Calculated properties

SnTiO₄ [I4₁md, no. 109], single Sn ↔ Ti site swap, charge: 0; r²SCAN; close anti-site pair energy: -0.26 eV
Ru₂Ca₃O₇ [P2/c, no. 13]; r²SCAN; site-projected magnetic moment of Ru: 1.12 Bohr magnetons [experiment: Ru2Ca3O7 (bilayered Ruddlesden-Popper n=2, field-induced ferromagnetic state, Cmc21): ordered moment = 1.73 μB (single crystal, for Ru, magnetisation)]